Calculated properties

| Crystal | Space group | System | Method | Volume per atom [Å³/atom] | experimental value |
|---|---|---|---|---|---|
| rock-salt LuBi | Fm-3m | - | r²SCAN+rVV10 | 29 | - |
| GaGe2Sb | I-42d | at 1.5 GPa | HSE06 | 26 | - |
| Ag2TeSeS2 | Cmc2_1 | - | r²SCAN+rVV10 | 26 | - |
| RbScSeS | Pm | 1 + 1 superlattice | HSE06 | 26 | - |
| Ba2C3 | C2/m | - | r2SCAN | 24 | - |
| Gd2Si2O7 | C2/m | - | MACE-MPA-0 (machine-learned potential) | 14 | Gd2Si2O7 (P-1): volume = 12.29 Å³/atom (diffraction) |
| GaAgTeSe | I2_12_12_1 | - | r2SCAN | 28 | - |
| WCu2MgN4 | I-42m | uniaxial strain ∥ [100]: -3% | PBEsol | 12 | - |